Calculated properties

Formula & Symmetry & System & Method & Remark & Result & experimental value \\
\hline
Np2Cs2O7 & C2/m & - & DFT-HSE06 & - & sizes of the largest moments within atomic spheres (Np) 0.85 μB & - \\
GaCd2Mg6 & P-62m & - & DFT-r2SCAN & - & field gradient Vzz (Cd) 7.20 ×10²¹ V/m²; field gradient's asymmetry (Cd) 0.00; field gradient Vzz (Ga) 5.25 ×10²¹ V/m²; field gradient's asymmetry (Ga) 0.00; quadrupole coupling size (Ga) 21.7 MHz; highest NQR line (Ga) 10.8 MHz & - \\
PbTlBr3 & R3c & - & r2SCAN+rVV10 & - & hole mass (in the ab plane) 0.49 m_e; hole mass (along c) 0.94 m_e & - \\
CuSrSi2 & Cmcm & - & DFT-HSE06 & - & density of states within about 0.4 eV of the Fermi level 0.251 states/eV per atom & - \\
copper(I) chloride (110) [F-43m]/copper gallium diselenide (110) [I-42d] & - & - & r2SCAN+rVV10 & - & work of separation 0.69 J/m²; shortest distance across 2.31 Å; interface dipole -0.08 eV & - \\
InAu5Pd2 & Pbam & - & DFT-r2SCAN & - & states at the Fermi level 0.25 per eV per atom & - \\
Ir2Y7Te2 & Imm2 & - & DFT-r2SCAN & - & longest distance from Ir to its first shell of neighbours 3.094 Å & - \\
FeSmC2 & Amm2 & - & DFT-r2SCAN & - & bulk modulus 148 GPa & - \\
ScCuCaTe2S & Cmcm & - & DFT-r2SCAN & - & electrons per atom (filled shells, Te 5p) 4.9; band centre from the valence band top (filled shells, Te 5p) -2.76 eV; electrons per atom (filled shells, S 3p) 5.1; band centre from the valence band top (filled shells, S 3p) -4.09 eV & - \\
Mo6Th2SrK2O24 & P-1 & - & DFT-r2SCAN & - & energy above hull 27 meV/atom; cohesive energy 5.97 eV/atom; density 5.28 g/cm³; formation energy with spin-orbit coupling -2.618 eV/atom & - \\
Ga3In2P5 & Cm & -1.2% uniaxial strain parallel to [010] & DFT-HSE06 & - & longest distance from P to its first shell of neighbours 2.543 Å; mean transverse strain 0.292 % & - \\
RhLa3Sb & Pnma & 121Sb Mössbauer resonance & r2SCAN+rVV10 & - & isomer shift against InSb (Sb) 1.36 mm/s; quadrupole coupling (Sb) 1.09 mm/s; field gradient Vzz (Sb) -2.49 ×10²¹ V/m²; field gradient's asymmetry (Sb) 0.43 & - \\
Mo5V3 & P4/mmm & - & DFT-HSE06 & - & density of states within about 0.2 eV of the Fermi level 0.446 states/eV per atom & - \\
NdPr2LaN4 & P2/m & - & DFT-r2SCAN & - & volume 17.8 Å³/atom & - \\
V4PdSe8 & F-43m & - & DFT-r2SCAN & - & magnetisation 0.29 T; spin polarisation at Fermi level 27 % & - \\
xenon (111) [Fm-3m]/yttrium tantalate (010) [P2/c] & - & - & r2SCAN+rVV10 & - & work of separation 0.200 J/m²; shortest distance across 3.54 Å; interface dipole -0.239 eV & - \\
Zr5GeSb3 & P63/mcm & - & DFT-r2SCAN & - & superconducting gap 0.038 meV; London penetration depth 84 nm; coherence length 1400 nm; Sommerfeld coefficient with phonon enhancement 14 mJ/(K² mol of formula units); states of both spins at Fermi level 0.47 per eV per atom; plasma energy 2.8 eV & - \\
ZnGaInO4 & R3m & under biaxial strain of +3% in the (11-20) plane & r2SCAN+D4 & - & calculated band gap 1.45 eV & unstrained ZnGaInO4 (phase not stated): band gap 3.4 eV \\
CeS4Cl4 & P-1 & - & r2SCAN+rVV10 & - & calculated band gap 0.00 eV & - \\
RbAgS2O8 & P-1 & - & DFT-r2SCAN & - & formation energy -1.32 eV/atom & - \\
Zn4Au4Ca3 & Immm & - & DFT-r2SCAN & - & unscreened plasma energy of free electrons 4.38 eV; least unscreened plasma energy over polarisations 3.84 eV; lowest plasmon 4.18 eV; width of clear window above plasmon 0.00 eV; plasmonic quality −ε1/ε2 at 633 nm 1.2; sunlight absorbed by an opaque piece 27 % & - \\
RuCr5Ta6 & Immm & - & DFT-r2SCAN & - & states at the Fermi level 0.64 per eV per atom & - \\
TiBa4Sb4 & P42/nmc & vacant Sb site, growth conditions most conducive to defect formation & r2SCAN+rVV10 with HSE06 band edges & - & formation energy with Fermi level in mid gap 2.63 eV & - \\
PtS2 & R-3m & carriers: electrons & full matrix elements in PBEsol, on HSE06's bands & - & electron mobility from full matrix elements 150 cm²/(V s) & - \\
BaAlNbO5 & C2/c & - & DFT-r2SCAN & - & energy above hull 56 meV/atom; cohesive energy 6.45 eV/atom; density 4.96 g/cm³ & - \\
ULiCsCl5 & C2/c & - & r2SCAN+U & - & field gradient Vzz (Cs) 7.93 ×10²¹ V/m²; field gradient's asymmetry (Cs) 0.07; quadrupole coupling size (Cs) 0.658 MHz; highest NQR line (Cs) 0.141 MHz; field gradient Vzz (Li) -0.021 ×10²¹ V/m²; field gradient's asymmetry (Li) 0.92 & - \\
CdZnBa4 & Cmmm & under biaxial strain of -1.5% in the (001) plane & DFT-HSE06 & - & lowest optical phonon at the zone centre (negative if imaginary) 38.23 cm⁻¹ & - \\
α-quartz SiO2 & P3221 & complex of As substituting for Si and As substituting for Si & DFT-r2SCAN & the host may rearrange around As_Si–As_Si(0) & transition level above valence band (+2/0) 1.92 eV & - \\
pyrochlore In2Pt2O7 & - & p-type carriers & r2SCAN+SOC & - & highest power factor over relaxation time (with a coefficient of at least 100 microvolt per K, 300 K) 5.7 ×10¹⁰ W/(m K² s) & - \\
(110)-oriented AuPtTi surface & I4mm & 11.8 Å slab & DFT-HSE06 & - & density of states within about 0.2 eV of the Fermi level 0.393 states/eV per atom & - \\
Zn3MgS4 & Pmm2 & Li substituting for Mg, 1 in every 4 substituted & DFT-r2SCAN & - & calculated widest gap near the Fermi level 3.040 eV; calculated gap between filled and empty levels 0.000 eV & Zn0.75Mg0.25S (alloy, P63mc): band gap 3.95 eV (film, 300 K, optical transmission) \\
TiBa2Se2S2 & I4/mmm & - & HSE06+SOC & - & undoped Seebeck coefficient (300 K) -265 μV/K; undoped Seebeck coefficient (600 K) -171 μV/K; undoped Seebeck coefficient (900 K) -135 μV/K & - \\